Calculated properties

According to r2SCAN, SnIn3Y2 (Pmm2) has an average volume per atom of 25.5 Å³ per atom. According to PET-OMat-S (machine-learned potential), Ru5Pb3 (Cmmm) has an average volume per atom of 17.5 Å³ per atom. At the r²SCAN+U level, Ti3MnSr4O12 (Im-3m) shows an average volume per atom of 11.7 Å³ per atom. In the lab, Al13La16 (P-62m) shows a volume of 28.16 Å³/atom (diffraction). At the r2SCAN level, Al13La16 (P-62m) shows an average volume per atom of 28.3 Å³ per atom. According to GAM, WMo5 (P4/mmm) has an average volume per atom of 15.8 Å³ per atom. According to HSE06, Zr3TiC2Sn2 (P3m1) (+1.2% uniaxial deformation along [11-20]) has an average volume per atom of 17.2 Å³ per atom. At the PBEsol level, SrCu2O2 (I41/amd) (-1.6% uniaxial strain along [110]) shows an average volume per atom of 14.2 Å³ per atom. According to r2SCAN, Co3Mn2Si (P63/mmc) has an average volume per atom of 12.2 Å³ per atom.